the calcium niobium fluoride CaNbF₇ (P2₁/m, no. 11) was studied in r²SCAN, where its phonon entropy at 50 K equals 17.1 J/(mol K), its phonon entropy at 100 K equals 57.6 J/(mol K), its phonon entropy at 200 K equals 140.4 J/(mol K), its phonon entropy at 298 K equals 207.0 J/(mol K), its phonon entropy at 600 K equals 347.4 J/(mol K) and its phonon entropy at 1000 K equals 458.1 J/(mol K).
Within r2SCAN+rVV10, CrPTeS₃ (C2/m, no. 12) is found to have a phonon entropy at 50 K of 19.2 J/(mol K), a phonon entropy at 100 K of 55.8 J/(mol K), a phonon entropy at 200 K of 120.6 J/(mol K), a phonon entropy at 298 K of 169.8 J/(mol K), a phonon entropy at 600 K of 266.4 J/(mol K) and a phonon entropy at 1000 K of 340.8 J/(mol K).
Within r²SCAN, La₆Sb₄O₁₂Te₃ (Fd3̄m, no. 227) is found to have a phonon entropy at 50 K of 88 J/(mol K), a phonon entropy at 100 K of 248 J/(mol K), a phonon entropy at 200 K of 520 J/(mol K), a phonon entropy at 298 K of 722 J/(mol K), a phonon entropy at 600 K of 1122 J/(mol K) and a phonon entropy at 1000 K of 1435 J/(mol K).
CaZnAsF (P4/nmm, no. 129) was studied in r²SCAN, where its phonon entropy at 50 K equals 11.2 J/(mol K), its phonon entropy at 100 K equals 40.0 J/(mol K), its phonon entropy at 200 K equals 90.8 J/(mol K), its phonon entropy at 298 K equals 126.8 J/(mol K), its phonon entropy at 600 K equals 193.6 J/(mol K) and its phonon entropy at 1000 K equals 244.0 J/(mol K).
Within r2SCAN+U, the strontium molybdenum fluoride SrMoF₇ (P2₁, no. 4) is found to have a phonon entropy at 50 K of 24.3 J/(mol K), a phonon entropy at 100 K of 71.1 J/(mol K), a phonon entropy at 200 K of 157.5 J/(mol K), a phonon entropy at 298 K of 225.9 J/(mol K), a phonon entropy at 600 K of 367.2 J/(mol K) and a phonon entropy at 1000 K of 477.9 J/(mol K).
Within r2SCAN+rVV10, the barium gadolinium copper selenide BaGdCuSe₃ (Cmcm, no. 63) is found to have a phonon entropy at 50 K of 36.0 J/(mol K), a phonon entropy at 100 K of 99.6 J/(mol K), a phonon entropy at 200 K of 189.6 J/(mol K), a phonon entropy at 298 K of 246.0 J/(mol K), a phonon entropy at 600 K of 349.2 J/(mol K) and a phonon entropy at 1000 K of 425.4 J/(mol K).
CdZnS2 (Pmc21) was studied in r²SCAN, where its phonon entropy at 50 K equals 18.4 J/(mol K), its phonon entropy at 100 K equals 47.6 J/(mol K), its phonon entropy at 200 K equals 96.4 J/(mol K), its phonon entropy at 298 K equals 131.2 J/(mol K), its phonon entropy at 600 K equals 198.0 J/(mol K) and its phonon entropy at 1000 K equals 248.0 J/(mol K).
Within r²SCAN, Fe(IO₃)₃ (P6₃, no. 173) is found to have a phonon entropy at 50 K of 34 J/(mol K), a phonon entropy at 100 K of 96 J/(mol K), a phonon entropy at 200 K of 211 J/(mol K), a phonon entropy at 298 K of 303 J/(mol K), a phonon entropy at 600 K of 497 J/(mol K) and a phonon entropy at 1000 K of 654 J/(mol K).
Within r²SCAN, the yttrium rhodium telluride YRhTe (F4̄3m, no. 216) is found to have a phonon entropy at 50 K of 11.4 J/(mol K), a phonon entropy at 100 K of 40.2 J/(mol K), a phonon entropy at 200 K of 83.7 J/(mol K), a phonon entropy at 298 K of 111.9 J/(mol K), a phonon entropy at 600 K of 163.2 J/(mol K) and a phonon entropy at 1000 K of 201.0 J/(mol K).
SrSnGeO₅ (C2/c, no. 15) was studied in r²SCAN, where its phonon entropy at 50 K equals 12.0 J/(mol K), its phonon entropy at 100 K equals 43.2 J/(mol K), its phonon entropy at 200 K equals 108.0 J/(mol K), its phonon entropy at 298 K equals 162.4 J/(mol K), its phonon entropy at 600 K equals 281.6 J/(mol K) and its phonon entropy at 1000 K equals 377.6 J/(mol K).
Cu2RhF6 (Pnnm) was studied in r²SCAN, where its phonon entropy at 50 K equals 21.6 J/(mol K), its phonon entropy at 100 K equals 70.2 J/(mol K), its phonon entropy at 200 K equals 162.9 J/(mol K), its phonon entropy at 298 K equals 234.9 J/(mol K), its phonon entropy at 600 K equals 378.9 J/(mol K) and its phonon entropy at 1000 K equals 490.5 J/(mol K).
Pb₂(CO₃)F₂ (Pbcn, no. 60) was studied in r²SCAN, where its phonon entropy at 50 K equals 36.8 J/(mol K), its phonon entropy at 100 K equals 92.8 J/(mol K), its phonon entropy at 200 K equals 176.8 J/(mol K), its phonon entropy at 298 K equals 235.2 J/(mol K), its phonon entropy at 600 K equals 352.0 J/(mol K) and its phonon entropy at 1000 K equals 446.4 J/(mol K).
the barium scandium oxide Ba₂Sc₂O₅ (Pnma, no. 62) was studied in r²SCAN, where its phonon entropy at 50 K equals 18.0 J/(mol K), its phonon entropy at 100 K equals 62.1 J/(mol K), its phonon entropy at 200 K equals 149.4 J/(mol K), its phonon entropy at 298 K equals 218.7 J/(mol K), its phonon entropy at 600 K equals 360.0 J/(mol K) and its phonon entropy at 1000 K equals 470.7 J/(mol K).
CaZn₂ intermetallic (Imma, no. 74) was studied in r²SCAN, where its phonon entropy at 50 K equals 12.9 J/(mol K), its phonon entropy at 100 K equals 42.6 J/(mol K), its phonon entropy at 200 K equals 86.4 J/(mol K), its phonon entropy at 298 K equals 114.6 J/(mol K), its phonon entropy at 600 K equals 165.9 J/(mol K) and its phonon entropy at 1000 K equals 204.0 J/(mol K). When it is measured, the standard entropy is 101.7 J/(mol K) (298 K).
Within r2SCAN+U, GeVO₄ (I4₁md, no. 109) is found to have a phonon entropy at 50 K of 1.8 J/(mol K), a phonon entropy at 100 K of 12.6 J/(mol K), a phonon entropy at 200 K of 48.6 J/(mol K), a phonon entropy at 298 K of 85.2 J/(mol K), a phonon entropy at 600 K of 170.4 J/(mol K) and a phonon entropy at 1000 K of 242.4 J/(mol K).
YIrAl intermetallic (Pnma, no. 62) was studied in r²SCAN, where its phonon entropy at 50 K equals 11.7 J/(mol K), its phonon entropy at 100 K equals 36.3 J/(mol K), its phonon entropy at 200 K equals 76.2 J/(mol K), its phonon entropy at 298 K equals 103.2 J/(mol K), its phonon entropy at 600 K equals 153.9 J/(mol K) and its phonon entropy at 1000 K equals 191.7 J/(mol K).
Within r²SCAN, LiAlSiO₄·H₂O (Pna2₁, no. 33) is found to have a phonon entropy at 50 K of 8 J/(mol K), a phonon entropy at 100 K of 31 J/(mol K), a phonon entropy at 200 K of 86 J/(mol K), a phonon entropy at 298 K of 136 J/(mol K), a phonon entropy at 600 K of 258 J/(mol K) and a phonon entropy at 1000 K of 366 J/(mol K).
the nickel cobalt rhodium oxide NiCoRhO₄ (P4₁22, no. 91) was studied in r2SCAN+U, where its phonon entropy at 50 K equals 4.9 J/(mol K), its phonon entropy at 100 K equals 24.5 J/(mol K), its phonon entropy at 200 K equals 77.0 J/(mol K), its phonon entropy at 298 K equals 125.3 J/(mol K), its phonon entropy at 600 K equals 231.0 J/(mol K) and its phonon entropy at 1000 K equals 316.4 J/(mol K).
Within r2SCAN+rVV10, the cadmium zinc selenide CdZn₂Se₃ (Cc, no. 9) is found to have a phonon entropy at 50 K of 35.4 J/(mol K), a phonon entropy at 100 K of 90.0 J/(mol K), a phonon entropy at 200 K of 174.0 J/(mol K), a phonon entropy at 298 K of 229.8 J/(mol K), a phonon entropy at 600 K of 331.8 J/(mol K) and a phonon entropy at 1000 K of 407.4 J/(mol K).
Within r²SCAN, the silver tantalum oxide AgTa₃O₈ (Ibam, no. 72) is found to have a phonon entropy at 50 K of 24 J/(mol K), a phonon entropy at 100 K of 74 J/(mol K), a phonon entropy at 200 K of 172 J/(mol K), a phonon entropy at 298 K of 254 J/(mol K), a phonon entropy at 600 K of 432 J/(mol K) and a phonon entropy at 1000 K of 576 J/(mol K).
Within r2SCAN+rVV10, KAlH₄P₄O₁₄ (P1̄, no. 2) is found to have a phonon entropy at 50 K of 24 J/(mol K), a phonon entropy at 100 K of 82 J/(mol K), a phonon entropy at 200 K of 209 J/(mol K), a phonon entropy at 298 K of 322 J/(mol K), a phonon entropy at 600 K of 602 J/(mol K) and a phonon entropy at 1000 K of 859 J/(mol K).
Sr₃AsN (Pnma, no. 62) was studied in r2SCAN+rVV10, where its phonon entropy at 50 K equals 27.0 J/(mol K), its phonon entropy at 100 K equals 73.0 J/(mol K), its phonon entropy at 200 K equals 141.0 J/(mol K), its phonon entropy at 298 K equals 186.0 J/(mol K), its phonon entropy at 600 K equals 270.5 J/(mol K) and its phonon entropy at 1000 K equals 333.5 J/(mol K).
gamma-GaSe (R3m) was studied in r2SCAN+rVV10, where its phonon entropy at 50 K equals 9.0 J/(mol K), its phonon entropy at 100 K equals 25.2 J/(mol K), its phonon entropy at 200 K equals 52.0 J/(mol K), its phonon entropy at 298 K equals 70.2 J/(mol K), its phonon entropy at 600 K equals 103.8 J/(mol K) and its phonon entropy at 1000 K equals 129.0 J/(mol K). Experiment gives GaSe (P-6m2) a standard entropy of 71.7 J/(mol K) (298 K, low-temperature calorimetry).
Within r²SCAN, Ca₄Al₆O₁₂S (I4̄3m, no. 217) is found to have a phonon entropy at 50 K of 30 J/(mol K), a phonon entropy at 100 K of 106 J/(mol K), a phonon entropy at 200 K of 269 J/(mol K), a phonon entropy at 298 K of 412 J/(mol K), a phonon entropy at 600 K of 738 J/(mol K) and a phonon entropy at 1000 K of 1010 J/(mol K).
Within r2SCAN+rVV10, the cesium mercury chloride CsHg₅Cl₁₁ (C2/m, no. 12) is found to have a phonon entropy at 50 K of 187 J/(mol K), a phonon entropy at 100 K of 374 J/(mol K), a phonon entropy at 200 K of 619 J/(mol K), a phonon entropy at 298 K of 777 J/(mol K), a phonon entropy at 600 K of 1066 J/(mol K) and a phonon entropy at 1000 K of 1280 J/(mol K).
Ba3Mg2Cu2Sb4 (P-3m1) was studied in r2SCAN+rVV10, where its phonon entropy at 50 K equals 70 J/(mol K), its phonon entropy at 100 K equals 189 J/(mol K), its phonon entropy at 200 K equals 353 J/(mol K), its phonon entropy at 298 K equals 456 J/(mol K), its phonon entropy at 600 K equals 646 J/(mol K) and its phonon entropy at 1000 K equals 784 J/(mol K).
Nb₃Ga₂ intermetallic (P4/mbm, no. 127) was studied in r²SCAN, where its phonon entropy at 50 K equals 8.0 J/(mol K), its phonon entropy at 100 K equals 39.5 J/(mol K), its phonon entropy at 200 K equals 101.0 J/(mol K), its phonon entropy at 298 K equals 145.0 J/(mol K), its phonon entropy at 600 K equals 228.5 J/(mol K) and its phonon entropy at 1000 K equals 291.5 J/(mol K).
Within r²SCAN, the calcium tin vanadium oxide CaSnV₂O₈ (C2/m, no. 12) is found to have a phonon entropy at 50 K of 17 J/(mol K), a phonon entropy at 100 K of 59 J/(mol K), a phonon entropy at 200 K of 151 J/(mol K), a phonon entropy at 298 K of 230 J/(mol K), a phonon entropy at 600 K of 403 J/(mol K) and a phonon entropy at 1000 K of 546 J/(mol K).
Within r²SCAN, Cr2TiS4 (C2/m) is found to have a phonon entropy at 50 K of 7.0 J/(mol K), a phonon entropy at 100 K of 37.1 J/(mol K), a phonon entropy at 200 K of 110.6 J/(mol K), a phonon entropy at 298 K of 169.4 J/(mol K), a phonon entropy at 600 K of 283.5 J/(mol K) and a phonon entropy at 1000 K of 371.0 J/(mol K).
Within r2SCAN+U, MnGeO₄ (Cmmm, no. 65) is found to have a phonon entropy at 50 K of 1.2 J/(mol K), a phonon entropy at 100 K of 11.4 J/(mol K), a phonon entropy at 200 K of 45.0 J/(mol K), a phonon entropy at 298 K of 79.8 J/(mol K), a phonon entropy at 600 K of 163.8 J/(mol K) and a phonon entropy at 1000 K of 235.2 J/(mol K).
Within r2SCAN+rVV10, ordered Ba₀.₂₅Ca₀.₇₅Se (P4/mmm, no. 123) is found to have a phonon entropy at 50 K of 9.6 J/(mol K), a phonon entropy at 100 K of 29.4 J/(mol K), a phonon entropy at 200 K of 58.6 J/(mol K), a phonon entropy at 298 K of 77.4 J/(mol K), a phonon entropy at 600 K of 111.6 J/(mol K) and a phonon entropy at 1000 K of 137.0 J/(mol K).
CuSi2P3 (Cc) was studied in r²SCAN, where its phonon entropy at 50 K equals 7.2 J/(mol K), its phonon entropy at 100 K equals 30.0 J/(mol K), its phonon entropy at 200 K equals 82.8 J/(mol K), its phonon entropy at 298 K equals 127.2 J/(mol K), its phonon entropy at 600 K equals 220.8 J/(mol K) and its phonon entropy at 1000 K equals 295.2 J/(mol K).